Computed values

| crystal | space group | system | theory | net magnetic moment μ [Bohr magnetons per atom] | measured |
|---|---|---|---|---|---|
| Sc3TiN4 | Pm-3m | - | DFT-r2SCAN | 0.00 | - |
| HfTi2N3 | Cmcm, No. 63 | - | DFT-r2SCAN | 0.00 | - |
| KNaOsCl6 | P312, No. 149 | - | r2SCAN+rVV10 | 0.00 | - |
| Hg2OS | P21/c, No. 14 | - | r2SCAN+rVV10 | 0.00 | - |
| YZrN2 | R-3m, No. 166 | - | DFT-r2SCAN | 0.00 | - |
| Co3Sn2S2 | R-3m | - | DFT-PBE | 0.14 | net moment = 0.129 μB/atom (roughly, at 2 K, by SQUID magnetometry, on a single crystal) |
| NaY4Co5C5 | P42/m, No. 84 | - | DFT-r2SCAN | 0.00 | - |
| MgMn4O8 | C2/m, No. 12 | - | r2SCAN+U | 0.00 | - |
| CuSeF | Pmn21, No. 31 | - | DFT-r2SCAN | 0.00 | - |
| K3WF8 | Cmc21 | - | r2SCAN+U | 0.08 | - |
| K2CoBr4 | P21/m, No. 11 | - | r2SCAN+U+rVV10 | 0.00 | - |
| Co8Pt | I4/mmm, No. 139 | - | DFT-r2SCAN | 1.72 | - |
| TiVCrN3 | P3m1, No. 156 | - | WC | 0.37 | - |
| Mn2TiS4 | Cm | - | DFT-r2SCAN | 0.00 | - |
| ZrMoTeSeS2 | P-3m1 | - | rev-vdW-DF2 | 0.00 | - |
| V3Rh2 | I4/mmm, No. 139 | - | DFT-r2SCAN | 0.00 | - |
| NaTi3N4 | R-3m | - | DFT-r2SCAN | 0.00 | - |
| Hf3RhCo2 | P4/mmm, No. 123 | (101) slab, 11.9 Å film | DFT-PBEsol | 0.07 | - |
| Rh2Pb3 | R-3c, No. 167 | - | DFT-r2SCAN | 0.00 | - |
| Ag2HgSnTe4 | I-4, No. 82 | - | r2SCAN+rVV10 | 0.00 | - |
| Cs2La6Ge5Se7 | P1, No. 1 | - | DFT-r2SCAN | 0.00 | - |
| Gd3Si2 | P4/mbm | - | DFT (LDA) | 4.37 | - |
| KCu2CrCl8 | P-1, No. 2 | - | r2SCAN+U+rVV10 | 0.00 | - |
| NbGe5 | P1, No. 1 | - | DFT-r2SCAN | 0.00 | - |